Calculated properties

Crystal, Symmetry, System, experiment, Functional, Remark, Result
Be2ZnSe3, "Cc, No. 9", "point defect Se_Zn, defect formation energy minimized over growth conditions", -, r2SCAN with HSE06 band edges, -, formation energy with Fermi level at valence band top (charge +2) 1.23 eV; formation energy with Fermi level at valence band top (charge +1) 1.46 eV; formation energy with Fermi level at valence band top (charge 0) 2.30 eV; formation energy with Fermi level at valence band top (charge -1) 4.35 eV; formation energy with Fermi level at valence band top (charge -2) 6.51 eV
FeNi2AuN, P4/mmm, -, -, r2SCAN with spin–orbit coupling, -, magnetic anisotropy constant -3.64 MJ/m³; magnetic anisotropy energy -1.3 meV per magnetic atom
Zn3CdS3Se, "P3m1, No. 156", -, -, HSE06@PBE, -, computed smallest direct gap 1.718 eV
FePbLi4O6, "C2, No. 5", -, -, r2SCAN+U, -, energy above hull 36 meV/atom; density 5.48 g/cm³; formation energy with spin-orbit coupling -1.703 eV/atom
InNb4S8, F-43m, -, -, r2SCAN, -, "electrons per atom (filled shells, In 5s) 1.0; band centre from the Fermi level (filled shells, In 5s) -7.76 eV; electrons per atom (filled shells, In 5p) 1.5; electrons per atom (filled shells, Nb 4d) 4.0; electrons per atom (filled shells, S 3p) 4.5; band centre from the Fermi level (filled shells, S 3p) -3.99 eV"
N2S4O2, "P-1, No. 2", -, -, r2SCAN+rVV10, -, energy above hull 298 meV/atom; cohesive energy 3.56 eV/atom; density 2.16 g/cm³
InGaAs (In content 56.25%)/Al0.5625Ga0.4375As0.625Sb0.375 heterojunction (substrate: In0.375Al0.625As(001)), -, -, -, HSE06 with spin–orbit coupling, -, electron barrier from the first layer into the second 0.955 eV; hole barrier from the first layer into the second -0.0586 eV; computed first layer's gap 0.625 eV; computed second layer's gap 1.52 eV
Li2PdO2, Immm, -, -, r2SCAN, -, bulk modulus 102 GPa
Hf3TaSe8, P-3m1, "neutral Ta-on-Hf antisite (site 2 of 2), 36-atom cell, from the pure elements", -, optB88-vdW, doubtful: it includes the strain energy of another functional's geometry, formation energy 2.0 eV
HP-KB3O5, "C2/c, No. 15", calculated at 300 K, -, r2SCAN, -, cubic forces at classical thermal displacements percent of harmonic 11; four phonon percent of heat carrying phonons scattering 16; tunnelling percent of conductivity 20
InGa2Sb3, Cc, "C on Sb's site, site 4a at 0.37 0.41 0.11", -, r2SCAN+rVV10 with HSE06 band edges, -, transition level above valence band (0/-1) 0.01 eV; transition level below conduction band (0/-1) 0.63 eV
InTiHfC, "P63mc, No. 186", -, -, r2SCAN, -, nearest neighbours (Ti–C) 2.15 Å; nearest neighbours (Hf–C) 2.25 Å; nearest neighbours (Ti–In) 3.03 Å
Th2S5, "Pbcn, No. 60", -, -, r2SCAN shifted to the HSE06 gap, -, refractive index at 589 nm (along a) 3.64; refractive index at 589 nm (along b) 2.92; refractive index at 589 nm (along c) 3.66
a-SiN1.333, -, "point defect Br_N, ⟨E_f⟩ over sites, E_F − E_VBM = 0 eV, reservoirs: Br2 solid and N2 molecules", -, r2SCAN, the same calculation in HSE06 failed its lab check in oxides; a learned potential made the glass; a lower structure may be missing, formation energy (charge +2) 2.82 eV; formation energy (charge +1) 4.27 eV; formation energy (charge 0) 5.56 eV; formation energy (charge -1) 7.84 eV
Rb2ZnO2, Ibam, -, -, r2SCAN, -, energy above hull 8 meV/atom; cohesive energy 3.15 eV/atom; density 4.73 g/cm³
β-SnF2, "P212121, No. 19", hole-type charge carriers, -, r2SCAN with spin–orbit coupling, -, highest power factor over relaxation time (300 K) 5.0 ×10¹⁰ W/(m K² s); highest power factor over relaxation time (600 K) 14 ×10¹⁰ W/(m K² s); highest power factor over relaxation time (900 K) 24 ×10¹⁰ W/(m K² s)
Zn2CdMg2O5, "R-3m, No. 166", -, -, HSEsol, -, computed widest gap near the Fermi level 3.126 eV; computed gap between filled and empty levels 3.126 eV
δ-GeS2, -, point defect Al_Ge, -, r2SCAN+rVV10 with HSE06 band edges, further charges may be stable, emission width at 300 K (electron capture at charge 0) 0.52 eV
InAgGeTe4, "I-4, No. 82", -, -, r2SCAN+rVV10, -, highest phonon frequency 234 cm-1; highest longitudinal phonon frequency at gamma 234 cm-1; mean phonon frequency 112 cm-1; Debye temperature of the mean phonon frequency 215 K; widest phonon gap 40 cm-1; zero point energy 20.8 meV/atom
Zn4AuBa2Ge3, "P-4m2, No. 115", -, -, r2SCAN, -, Poisson ratio 0.33; density 7.24 g/cm³; hydrostatic bulk modulus 61.7 GPa; longitudinal sound speed 3.59 km/s
HfBa3O5, "I4/mcm, No. 140", -, -, r2SCAN, -, magnetic moment 0.0 μB/atom
In4RhNiSr2, "Amm2, No. 38", -, -, r2SCAN, -, plasma frequency 4.08 eV; rms Fermi velocity 5.67 ×10⁵ m/s; resistivity times mean free path 17.7 ×10⁻¹⁶ Ω m²; lowest plasma frequency 3.39 eV; highest plasma frequency 4.40 eV; resistivity times mean free path along best axis 14.8 ×10⁻¹⁶ Ω m²
La2O2(SO4), C2/c, -, -, r2SCAN, -, electron mass (at 7° from c) 1.8 m_e; electron mass (at 7° from the normal to the bc plane) 1.9 m_e; electron mass (along b) 2.1 m_e
Cu7Mg2Ca3, "R-3m, No. 166", -, -, r2SCAN, -, states at the Fermi level per eV per atom of its element (Ca 3d) 0.64; states at the Fermi level per eV per atom of its element (Cu 3d) 0.10
CuCd2GaSe4, I-42m, holes, -, r2SCAN with spin–orbit coupling, "The undoped crystal's own electrons and holes change the coefficient by 10 μV/K or more up to 10¹⁸ per cm³ at 600 K and up to 10¹⁹ at 900 K, and the second set's often at heavier doping and lower temperature too. Those values, of which some even have their sign reversed, hang on the gap, and on giving electrons and holes the same relaxation time. r2SCAN usually makes a gap too narrow. HSE06 gives these bands a gap of 1.29 eV", Seebeck coefficient at 900 K (doping 1e+18 per cm³) -200 μV/K; Seebeck coefficient at 900 K (doping 1e+19 per cm³) 405 μV/K; Seebeck coefficient at 900 K (doping 1e+20 per cm³) 358 μV/K; Seebeck coefficient at 900 K (doping 1e+21 per cm³) 179 μV/K
K2NaLuF6, I4/m, -, -, r2SCAN, -, static dielectric constant 9
La2BaSe4, "Pnma, No. 62", calculated at 600 K, -, r2SCAN+rVV10, -, frequency below which heat is carried (50%) 39 cm-1; frequency below which heat is carried (90%) 99 cm-1
NaPH2Se2, "C2/m, No. 12", -, -, r2SCAN+rVV10, -, field gradient Vzz (Na) 0.72 ×10²¹ V/m²; field gradient's asymmetry (Na) 0.51; quadrupole coupling size (Na) 1.81 MHz; highest NQR line (Na) 0.944 MHz; field gradient Vzz (P) 1.24 ×10²¹ V/m²; field gradient's asymmetry (P) 0.35
trirutile Ta2MgO6, -, -, volume = 11.38 Å³/atom (diffraction), r2SCAN+rVV10, -, volume 11 Å³/atom
Nb2C, "P-3m1, No. 164", -, -, r2SCAN with spin–orbit coupling, "The undoped crystal's own electrons and holes change the coefficient by 10 μV/K or more up to 10²¹ per cm³ at 300 K, up to 10²¹ at 600 K and up to 10²¹ at 900 K, and the second set's often at heavier doping and lower temperature too. Those values, of which some even have their sign reversed, hang on the overlap, and on giving electrons and holes the same relaxation time. r2SCAN can close a real gap. HSE06 gives these bands no gap", undoped Seebeck coefficient (300 K) -24 μV/K; undoped Seebeck coefficient (600 K) -38 μV/K; undoped Seebeck coefficient (900 K) -42 μV/K
K5H4Br, "R-3m, No. 166", -, -, r2SCAN+rVV10, -, hole mass (in the ab plane) 13 m_e; hole mass (along c) 5.5 m_e
COTe, R3m, +1% uniaxial strain along [11-20], -, HSE06+D3, -, "computed smallest direct gap 4.152 eV; energy relative to the unstrained cell -0.013 meV/atom; uniaxial stress, positive in tension 0.050 GPa"